Calculated properties

r²SCAN gives Li3Sc3HfS8 (lithium scandium hafnium sulfide) in R-3m a cohesive energy E_c including the spin-orbit interaction of 5.06 eV atom⁻¹.

r²SCAN predicts that Y2Pd4AuGe3 (yttrium palladium gold germanide) in P-4m2 has a hyperbolic window width of 0.00 eV and an interband ε_2 averaged over 800–2500 nm of 36.

r²SCAN gives Ag5VS4Br2 in Amm2 a b-axis electron effective mass of 0.26 m0, an electron effective mass m_e* along the c direction of 0.88 m0 and an a-axis electron effective mass of 2.4 m0.

r²SCAN gives BaSrPd2Tl4 intermetallic in Amm2 a 6p-projected electron count per Tl site in the occupied bands of 2.1 and a centre of gravity of the occupied Tl 6p states with respect to the Fermi energy of -2.38 eV.

r²SCAN gives YPd4As2 (yttrium palladium arsenide) in Cmmm a mean Y Bader volume of 15.7 Å3, a mean Pd Bader volume of 18.0 Å3 and a mean As Bader volume of 17.6 Å3.

PET-OMat-S (machine-learned potential) gives Rb2AsPSe6 in Imm2 a formation energy of -0.5 eV atom⁻¹.

HSE06 with spin–orbit coupling gives holes in SrGa2P2 in R-3m a Seebeck coefficient S at T = 600 K and doping concentration 1e+18 cm⁻³ of 375 μV/K, a Seebeck coefficient S at T = 600 K and doping concentration 1e+19 cm⁻³ of 200 μV/K and a Seebeck coefficient S at T = 600 K and doping concentration 1e+20 cm⁻³ of 70 μV/K.

r2SCAN with spin–orbit coupling gives InSbSe in Pm (remark: The undoped crystal's own electrons and holes change the coefficient by 10 μV/K or more up to 10¹⁸ per cm³ at 900 K, and the second set's often at heavier doping and lower temperature too. Those values hang on the gap, and on giving electrons and holes the same relaxation time. r2SCAN usually makes a gap too narrow. HSE06 gives these bands a gap of 1.30 eV) a 600 K conductivity-to-relaxation-time ratio (undoped) of 0.00018 ×10¹⁸ per Ω m s and a 900 K conductivity-to-relaxation-time ratio (undoped) of 0.0097 ×10¹⁸ per Ω m s.

r²SCAN predicts that Sr2In3Ge (strontium indium germanide) in Cm has a K_0 of 41 GPa.

r2SCAN with spin–orbit coupling gives Ag2HgSiSe3S in Cm (remark: The undoped crystal's own electrons and holes change the coefficient by 10 μV/K or more up to 10¹⁸ per cm³ at 600 K and up to 10¹⁹ at 900 K, and the second set's often at heavier doping and lower temperature too. Those values, of which some even have their sign reversed, hang on the gap, and on giving electrons and holes the same relaxation time. r2SCAN usually makes a gap too narrow. HSE06 gives these bands a gap of 1.21 eV) an intrinsic Seebeck coefficient at 600 K of -360 μV/K and an intrinsic Seebeck coefficient at 900 K of -261 μV/K.

HSE predicts that BaSrHgSi in F-43m has a theoretical energy gap of 0.3 eV.

BLYP predicts that In in I4/mmm ([001] axis strained uniaxially by +2%) has a near-Fermi-level density of states (DOS, window half-width ≈ 0.2 eV) of 0.559 states/eV per atom, a mean magnitude of the group velocity on the Fermi surface of 11.75 10⁵ m/s, a directionally averaged bare plasma frequency of 8.534 eV, a Drude ħω_p (ab-plane component) of 8.614 eV, a c-axis unscreened plasma energy of 8.373 eV and a (ρλ)_avg over directions of 8.977 10⁻¹⁶ Ω m². When unstrained In (I4/mmm) is measured, the plasma energy is 10.9 eV (unrestricted Drude plus two-Lorentz fit).

r²SCAN predicts that C on O's site in amorphous ZnSnO3 (mean over sites) (remark: the same calculation in HSE06 failed its lab check; a learned potential made the glass; only 3 of 6 sites gave a value) has a (1+/2+) thermodynamic transition level above the valence band edge of 1.91 eV and a (0/1+) thermodynamic transition level above the valence band edge of 1.64 eV.

r2SCAN+U gives Li3MnAl3O7 (lithium manganese aluminum oxide) in R-3m a K_0 of 146 GPa.

r2SCAN+rVV10 with HSE06 band edges predicts that an indium-for-cadmium substitution in CdGa4Sb4Se in R3m has a (0/1+) thermodynamic transition level above the valence band edge of 0.79 eV and a (0/1+) thermodynamic transition level below the conduction band edge of 0.01 eV.

r2SCAN+rVV10 predicts that the (121) face of botallackite (Cu2(OH)3Cl) (terminated by 3 O over H3Cl) has a magnetization integrated within the sphere around each topmost Cu atom of 0.65 μ_B.